Q: What does r²SCAN give for CoTi3Zr3Se2 [P-62m]?
A: The energy above hull is 0.0 meV/atom, the cohesive energy is 5.34 eV/atom, the states at Fermi level is 0.58 per eV per atom, the unenhanced Sommerfeld coefficient is 12.24 mJ/(mol K²) and the density is 6.77 g/cm³.

Q: What does r²SCAN give for Sn3Mo2Nb4C3 [C2/c]?
A: The energy above hull is 88 meV/atom, the cohesive energy is 6.12 eV/atom, the states at Fermi level is 0.54 per eV per atom, the unenhanced Sommerfeld coefficient is 15.2 mJ/(mol K²), the density is 8.54 g/cm³ and the formation energy with spin-orbit coupling is -0.314 eV/atom.

Task: estimate the r²SCAN result for VGaO2 [R-3m].
Answer: energy above hull 146 meV/atom, cohesive energy 5.27 eV/atom, states at Fermi level 0.25 per eV per atom, unenhanced Sommerfeld coefficient 2.36 mJ/(mol K²) and density 5.64 g/cm³

Q: What does r²SCAN give for Au5Cu4 [I4/mmm]?
A: The energy above hull is 21 meV/atom, the cohesive energy is 3.66 eV/atom, the states at Fermi level is 0.28 per eV per atom, the unenhanced Sommerfeld coefficient is 5.85 mJ/(mol K²), the density is 15.26 g/cm³ and the formation energy with spin-orbit coupling is -0.044 eV/atom.

Task: estimate the r2SCAN+rVV10 result for Au3Rb5O2 [Pbam].
Answer: vibrational entropy (50 K) 128 J/(mol K), vibrational entropy (100 K) 249 J/(mol K), vibrational entropy (200 K) 396 J/(mol K), vibrational entropy (298 K) 488 J/(mol K), vibrational entropy (600 K) 657 J/(mol K) and vibrational entropy (1000 K) 783 J/(mol K)

Q: What does r²SCAN give for GaZr3O [Cmcm]?
A: The isochoric heat capacity (50 K) is 23.0 J/(mol K), the isochoric heat capacity (100 K) is 65.0 J/(mol K), the isochoric heat capacity (200 K) is 101.0 J/(mol K), the isochoric heat capacity (298 K) is 113.0 J/(mol K), the isochoric heat capacity (600 K) is 121.5 J/(mol K) and the isochoric heat capacity (1000 K) is 123.5 J/(mol K).

Q: What does r²SCAN give for Sn2Zn3CuPt [P6_3/mmc]?
A: The energy above hull is 49 meV/atom, the cohesive energy is 3.16 eV/atom, the states at Fermi level is 0.25 per eV per atom, the unenhanced Sommerfeld coefficient is 4.13 mJ/(mol K²), the density is 9.34 g/cm³ and the formation energy with spin-orbit coupling is -0.224 eV/atom.

Task: estimate the r²SCAN result for TbInO3 [P63cm].
Answer: isochoric heat capacity (50 K) 18.0 J/(mol K), isochoric heat capacity (100 K) 45.0 J/(mol K), isochoric heat capacity (200 K) 82.0 J/(mol K), isochoric heat capacity (298 K) 100.5 J/(mol K), isochoric heat capacity (600 K) 117.5 J/(mol K) and isochoric heat capacity (1000 K) 122.0 J/(mol K)

Task: estimate the r²SCAN result for cadmium pyrovanadate (Cd2V2O7) [C2/m].
Answer: mean Grüneisen parameter at 300 K 0.452, heat capacity at constant pressure at 300 K 208.3 J/(mol K) and entropy at 298.15 K 250.1 J/(mol K)
In experiments on it, the heat capacity is 223 J/(mol K) (320 K, differential scanning calorimetry).

Q: What does PBEsol+DMFT give for WRhNi6 [I4/mmm]?
A: The electronic heat capacity coefficient γ is 40.952 mJ/(mol K²).

Task: estimate the r²SCAN result for Ti2FeNiPd2Al2 [P-4m2].
Answer: energy above hull 26 meV/atom, cohesive energy 4.87 eV/atom, states at Fermi level 0.55 per eV per atom, unenhanced Sommerfeld coefficient 10.40 mJ/(mol K²) and density 7.16 g/cm³

Q: What does r²SCAN give for Ag2Au6Si [P-62m]?
A: The energy above hull is 77 meV/atom, the cohesive energy is 3.41 eV/atom, the states at Fermi level is 0.23 per eV per atom, the unenhanced Sommerfeld coefficient is 4.86 mJ/(mol K²), the density is 15.13 g/cm³ and the formation energy with spin-orbit coupling is 0.025 eV/atom.

Task: estimate the r²SCAN result for LiAlB14 [Imma].
Answer: vibrational entropy (50 K) 3 J/(mol K), vibrational entropy (100 K) 16 J/(mol K), vibrational entropy (200 K) 62 J/(mol K), vibrational entropy (298 K) 123 J/(mol K), vibrational entropy (600 K) 307 J/(mol K) and vibrational entropy (1000 K) 483 J/(mol K)

Task: estimate the r²SCAN result for Pu2ON [R-3m].
Answer: energy above hull 0.0 meV/atom, cohesive energy 5.80 eV/atom, states at Fermi level 0.60 per eV per atom, unenhanced Sommerfeld coefficient 5.72 mJ/(mol K²), density 14.11 g/cm³ and formation energy with spin-orbit coupling -2.263 eV/atom

Q: What does r2SCAN+rVV10 give for K3BS3 [P2_1/c]?
A: The isochoric heat capacity (50 K) is 58.1 J/(mol K), the isochoric heat capacity (100 K) is 105.0 J/(mol K), the isochoric heat capacity (200 K) is 137.9 J/(mol K), the isochoric heat capacity (298 K) is 151.9 J/(mol K), the isochoric heat capacity (600 K) is 167.3 J/(mol K) and the isochoric heat capacity (1000 K) is 171.5 J/(mol K).

Q: What does r²SCAN give for AlNi5Si2 [Pbam]?
A: The energy above hull is 80 meV/atom, the cohesive energy is 5.01 eV/atom, the states at Fermi level is 0.48 per eV per atom, the unenhanced Sommerfeld coefficient is 9.12 mJ/(mol K²) and the density is 7.21 g/cm³.

Q: What does PBEsol+DMFT give for CoFeB2 [Amm2]?
A: The electronic heat capacity coefficient γ is 8.816 mJ/(mol K²).

Task: estimate the r²SCAN result for Pt2IrV3 [P4/mmm].
Answer: energy above hull 41 meV/atom, cohesive energy 6.03 eV/atom, states at Fermi level 0.67 per eV per atom, unenhanced Sommerfeld coefficient 9.42 mJ/(mol K²), density 14.49 g/cm³ and formation energy with spin-orbit coupling -0.610 eV/atom

Task: estimate the r2SCAN+rVV10 result for Bi2SnLa5 [Pbam].
Answer: energy above hull 45 meV/atom, cohesive energy 4.63 eV/atom, states at Fermi level 0.94 per eV per atom, unenhanced Sommerfeld coefficient 17.68 mJ/(mol K²), density 7.42 g/cm³ and formation energy with spin-orbit coupling -0.907 eV/atom

Q: What does r²SCAN give for Zn11ScSi [C2/m]?
A: The energy above hull is 79 meV/atom, the cohesive energy is 2.00 eV/atom, the states at Fermi level is 0.23 per eV per atom, the unenhanced Sommerfeld coefficient is 7.2 mJ/(mol K²) and the density is 6.85 g/cm³.

Task: estimate the r2SCAN+rVV10 result for FeCs2Te3 [Cmcm].
Answer: energy above hull 64 meV/atom, cohesive energy 3.08 eV/atom, states at Fermi level 0.15 per eV per atom, unenhanced Sommerfeld coefficient 2.10 mJ/(mol K²), density 4.88 g/cm³ and formation energy with spin-orbit coupling -0.751 eV/atom

Task: estimate the r2SCAN+rVV10 result for HfScBa2Se6 [Fm-3m].
Answer: energy above hull 106 meV/atom, cohesive energy 5.02 eV/atom, states at Fermi level 0.36 per eV per atom, unenhanced Sommerfeld coefficient 8.4 mJ/(mol K²), density 5.74 g/cm³ and formation energy with spin-orbit coupling -1.864 eV/atom

Q: What does r²SCAN give for ZnTi3 [Pm-3m]?
A: The energy above hull is 22 meV/atom, the cohesive energy is 3.99 eV/atom, the states at Fermi level is 0.91 per eV per atom, the unenhanced Sommerfeld coefficient is 8.64 mJ/(mol K²) and the density is 5.38 g/cm³.

Q: What does r²SCAN give for TiPbSbO6 [P-31c]?
A: The energy above hull is 78 meV/atom, the cohesive energy is 4.98 eV/atom, the states at Fermi level is 0.30 per eV per atom, the unenhanced Sommerfeld coefficient is 6.30 mJ/(mol K²), the density is 6.72 g/cm³ and the formation energy with spin-orbit coupling is -1.928 eV/atom.

Task: estimate the r²SCAN result for Pt8Al21(s).
Answer: volume change on forming from the elements -1.70 %, heat of formation -2265 kJ/mol, energy above competing phases -28.4 kJ/mol, Young's modulus 184 GPa, bulk modulus 146 GPa and shear modulus 71 GPa

Task: estimate the r2SCAN+rVV10 result for Pu2TeCl2 [R-3m].
Answer: energy above hull 98 meV/atom, cohesive energy 4.39 eV/atom, states at Fermi level 0.55 per eV per atom, unenhanced Sommerfeld coefficient 6.50 mJ/(mol K²), density 7.63 g/cm³ and formation energy with spin-orbit coupling -1.772 eV/atom

Task: estimate the r2SCAN+U result for OsMn2PbO8 [Cmmm].
Answer: energy above hull 87 meV/atom, states at Fermi level 0.17 per eV per atom, unenhanced Sommerfeld coefficient 4.7 mJ/(mol K²), density 7.88 g/cm³ and formation energy with spin-orbit coupling -1.469 eV/atom

Task: estimate the r²SCAN result for InV8Ta3 [P3m1].
Answer: energy above hull 78 meV/atom, cohesive energy 5.34 eV/atom, states at Fermi level 0.96 per eV per atom, unenhanced Sommerfeld coefficient 27.1 mJ/(mol K²), density 9.75 g/cm³ and formation energy with spin-orbit coupling -0.039 eV/atom

Q: What does r2SCAN+rVV10 give for La4SiBi2 [I-42d]?
A: The energy above hull is 19 meV/atom, the cohesive energy is 4.84 eV/atom, the states at Fermi level is 0.66 per eV per atom, the unenhanced Sommerfeld coefficient is 10.92 mJ/(mol K²), the density is 7.35 g/cm³ and the formation energy with spin-orbit coupling is -1.002 eV/atom.

Task: estimate the r2SCAN+rVV10 result for In2Bi2Te5 [P-3m1].
Answer: vibrational entropy (50 K) 108.9 J/(mol K), vibrational entropy (100 K) 228.6 J/(mol K), vibrational entropy (200 K) 373.5 J/(mol K), vibrational entropy (298 K) 460.8 J/(mol K), vibrational entropy (600 K) 616.5 J/(mol K) and vibrational entropy (1000 K) 730.8 J/(mol K)

Task: estimate the PBEsol+DMFT result for L12 Ru3Nb (uniaxial strain ∥ [110]: -2.4%).
Answer: electronic heat capacity coefficient γ 12.264 mJ/(mol K²)

Q: What does r²SCAN give for Pt8LaCa3 [R3m]?
A: The energy above hull is 3 meV/atom, the cohesive energy is 5.70 eV/atom, the states at Fermi level is 0.83 per eV per atom, the unenhanced Sommerfeld coefficient is 23.5 mJ/(mol K²), the density is 13.25 g/cm³ and the formation energy with spin-orbit coupling is -1.042 eV/atom.